r2SCAN+rVV10 run on non-crystalline silicon aluminum oxynitride (Al/(Si+Al) = 0.37, N/(N+O) = 0.3) (remark: a learned potential made the glass) finished: gravimetric density = 2.804 g cm⁻³, Young's modulus = 140.760 GPa, average cation CN = 4.092, mean bond length = 1.727 Å, formation energy = -2.389 eV atom⁻¹
DFT-r2SCAN run on amorphous SiO2/HfO2 with an oxide layer of 75% Sr and 25% Ba (remark: a learned potential made the glass) finished: gate threshold voltage shift = -1.08 V, thickness gain = 2.67 Å, E_form per cation w.r.t. crystalline oxide = -1.17 eV
HSEsol run on Ruddlesden-Popper TiSr2O4 (No. 139) finished: average volume per atom = 13.2 Å³ per atom; vs experiment: volume 13.58 Å³/atom (diffraction)
DFT-r2SCAN run on rhombohedral Na4KCl5 (No. 166) finished: ⟨V_Bader⟩(K) = 20.4 Å³, ⟨V_Bader⟩(Na) = 9.3 Å³, ⟨V_Bader⟩(Cl) = 35.8 Å³
DFT-r2SCAN run on Ca2Ir2Sb (C2/c) finished: average volume per atom = 22.0 Å³ per atom
DFT-r2SCAN run on Sr2Ni2As2N (C2/m) finished: Sr-4d N(E_F) per eV per Sr atom = 0.19, Ni-3d N(E_F) per eV per Ni atom = 0.83, As-4s N(E_F) per eV per As atom = 0.030, As-4p N(E_F) per eV per As atom = 0.47, N-2p N(E_F) per eV per N atom = 0.69
DFT-r2SCAN run on hexagonal CoTa6As2 (No. 189) finished: arsenic 4p occupation number per atom = 3.6, mean energy of the filled arsenic 4p states measured from the Fermi level = -5.42 eV
r2SCAN+rVV10 run on triclinic C10H8N2O7P2Sn3 (No. 2) finished: computed energy band gap = 2.01 eV
DFT-r2SCAN run on Ca2MgZn (Fm-3m) finished: average energy of a set of vacancies = 0.37 eV
r2SCAN+SOC run on rhombohedral Mo4Nb3 (No. 148), Ta on the Nb site, 1-in-12 replacement finished: N(E) within ~0.4 eV of E_F = 0.595 states/eV per atom
DFT-r2SCAN run on hexagonal FeCrP (No. 189) finished: nearest-neighbour bond length d(Fe–P) = 2.22 Å, nearest-neighbour bond length d(Cr–P) = 2.40 Å
r2SCAN+rVV10 run on orthorhombic AgYSrTe3(001) (No. 63), top layer a half-occupied layer of SrAgTe, then Te finished: specific surface energy = 0.59 J/m^2